formula	symmetry	system	lab value	method	remark	E_f [eV/atom]
TeS2O8	P-1	-	-	r2SCAN+rVV10	-	-1.2
NaCaY2Mn2Zr2O12	P1	-	-	r²SCAN	-	-3.1
hP12-WB2	-	-	-	GGA-PBE	-	-0.3
BaSrSiO4	P212121	-	-	r²SCAN	-	-3.3
double perovskite Sr2AlTaO6	-	-	-	HSEsol	-	-3.3
CsHgTe	Immm	-	-	r2SCAN+rVV10	-	-0.8
La2CoRh4P3	P-4m2	-	-	r²SCAN	-	-1.1
rock salt ThN	-	-	formation enthalpy -378.7 kJ/mol, or -1.962 eV/atom (cubic, 298 K)	r²SCAN	-	-1.7
MoCo4Ga3	I4/mmm	-	-	rSCAN	doubtful: it includes the strain energy of another functional's geometry	-0.2
NbPt	Pm-3m	-	-	r²SCAN	-	-0.3
Ge3Se4	P-3	-	-	r2SCAN+rVV10	-	-0.3
Pt2AgZn	P4/mmm	-	-	PET-OMat-S (machine-learned potential)	-	-0.3
InTe	Pm-3m	-	InTe (I4/mcm): formation enthalpy -71.2 kJ/mol (298.15 K, direct synthesis in a calorimetric bomb)	r2SCAN+rVV10	-	-0.1
NaGaO2	R-3m	-	-	r²SCAN	-	-1.7
ordered In0.25Ga0.75Sb	Cm	-	-	PET-OMat-S (machine-learned potential)	-	-0.1
ordered ZrIr2Sn0.5Si0.5	Amm2	1 + 1 superlattice	-	PET-OMAD-S (machine-learned potential)	-	-0.7